crystal	space group	case	method	remark	result	experiment
NbNi$_5$	No. 12	-	DFT-r2SCAN	-	ΔE$_f$ -0.15 eV atom⁻¹	-
Cs$_2$F$_5$NbORb(100)	No. 107	thickness t = 9.9 Å	r2SCAN+D3(BJ)-ATM	-	E$_{vac}$ − E$_F$ 1.72 eV	-
PrHoS3	Cmcm	-	DFT-r2SCAN	-	hole effective mass along c 0.38 mₑ; hole effective mass along the a axis 1.4 mₑ; m*$_h$,b 1.4 mₑ	-
GeSn9	R3m	+3% biaxial strain in the (0001) plane, other dimensions held	SCAN	-	electronic DOS in a window of about ±0.2 eV centered on the Fermi energy 0.114 states/eV per atom	-
Al$_4$As$_3$In$_3$P$_4$	No. 160	-	DFT-PBEsol	-	volume per atom 23.5 Å³ per atom	-
glassy Se$_{0.49}$As$_{0.38}$Ge$_{0.13}$	-	-	r2SCAN+rVV10	a learned potential made the glass; this method failed its lab check; its conductivities tend to be low	AF thermal conductivity at 600 K 0.156 W m⁻¹ K⁻¹	-
C$_6$H$_{10}$O$_3$	No. 145	4 GPa	SCAN+rVV10	-	volume per atom 6.9 Å³ per atom	C6H10O3 (P32) at ambient pressure: volume = 8.81 Å³/atom (180 K, diffraction)
MgZnSe2	P-4m2	Zn vacancy	r2SCAN+rVV10 with HSE06 band edges	-	unpaired-spin count for q = -1 1; unpaired-spin count for q = -2 0.00	-
Cu$_5$Pd$_3$	No. 65	under uniaxial strain of +2.4% in the [001] direction	DFT-PBEsol	-	minimum optical phonon frequency ω$_{min}$ at the Γ point (imaginary modes negative) 66.68 cm^-1	-
Ni$_4$Sc$_5$Zr(101)	No. 123	Ni-terminated, with Sc and Ni beneath	DFT-r2SCAN	-	shift of the outer Ni atoms toward the vacuum, relative to the slab midplane -0.38 Å	-
MnOZr$_3$	No. 221	-	rSCAN	-	magnetic moment per atom 0.56 μB per atom	-
Pd$_3$S$_8$V$_2$	No. 164	-	HSE06 + SOC	-	intrinsic Seebeck coefficient along the a axis at 900 K -363 μV/K; Seebeck coefficient S$_c$ of the undoped material at 900 K -1 μV/K	-
Cl$_5$HgMnTl	No. 15	-	r2SCAN+U+rVV10	-	distance to the convex hull 67 meV atom⁻¹; density ρ 4.75 g/cm³; formation enthalpy with spin-orbit coupling -1.119 eV atom⁻¹	-
NiPt3	Pmm2	-	r2SCAN + SOC	-	MCA constant 2.02 MJ/m³; magnetocrystalline anisotropy energy 0.73 meV per magnetic atom; anisotropy field 14 T; magnetic hardness parameter √(K/(μ₀M_s²)) 4.28; theoretical limit of the magnetic energy product (BH)_max 28 kJ/m³; spin magnetization 0.37 T	-
wurtzite BP	P63mc	-3.6% uniaxial strain along [0001]	SOGGA11	-	minimum optical phonon frequency ω$_{min}$ at the Γ point (imaginary modes negative) 186.9 cm^-1; average high-frequency dielectric constant 9.474; polarization-averaged long-wavelength refractive index 3.078; optical birefringence (extraordinary minus ordinary) 0.013	unstrained BP (zinc-blende, F-43m): electronic permittivity = 8.2; unstrained BP (zincblende, F-43m): refractive index = 3.1 (300 K)
AuBa$_2$P$_2$Pd	No. 187	-	rev-vdW-DF2	-	minimum optical phonon frequency ω$_{min}$ at the Γ point (imaginary modes negative) 63.44 cm^-1	-